Calculated properties

## zinc-blende SrO (F-43m)
r2SCAN+U results
average volume per atom: 21.8 Å3/atom
experiment: SrO (Fm-3m): volume 14.99 Å³/atom (diffraction)

## Fr2TcF7 (C2/c)
r²SCAN results
average volume per atom: 19.4 Å3/atom

## Cs₂KTlPb₂C₂O₆AtF₃ (P6̄m2)
r²SCAN results
average volume per atom: 21.7 Å3/atom

## ordered AlP₀.₂₅Sb₀.₇₅ (R3m)
BLYP results
average volume per atom: 29.3 Å3/atom

## HgS (Pa-3)
HSEsol results
average volume per atom: 22.4 Å3/atom
experiment: HgS (F-43m): volume 25.05 Å³/atom (diffraction)

## SnInAg (P4₂/mmc)
optB86b-vdW results
average volume per atom: 24.8 Å3/atom

## Ta₅ZrC₄ (P3m1)
r²SCAN results
average volume per atom: 13.6 Å3/atom

## AlZn₁₂La (Fm3̄c)
DFT-LDA results
average volume per atom: 15.0 Å3/atom

## LaPd₀.₅Sc₀.₅O₃ (Pnma), statistically disordered mixed crystal
r²SCAN results
average volume per atom: 13.2 Å3/atom

## CdAl2F8 (P42/n)
r2SCAN+rVV10 results
average volume per atom: 13.2 Å3/atom

## Ru₂TmBa₃O₉ (P6₃/mmc)
r²SCAN results
average volume per atom: 14.3 Å3/atom
experiment: volume 14.37 Å³/atom (diffraction)

## GaIn₂BP₄ (Pmm2)
HSE results
average volume per atom: 20.3 Å3/atom

## bct silicon (I4/mmm)
SCC-DFTB (tight binding) results
average volume per atom: 21.6 Å3/atom
experiment: Si (Fd-3m): volume 20.02 Å³/atom (300 K, diffraction)

## ZrAg₂TeO₆ (R3)
r²SCAN results
average volume per atom: 13.9 Å3/atom

## NiGe2O5 (P63/mmc)
r2SCAN+U results
average volume per atom: 10.4 Å3/atom

## AlGaZn₂Ca (I4̄m2)
GGA-PBEsol results
average volume per atom: 18.4 Å3/atom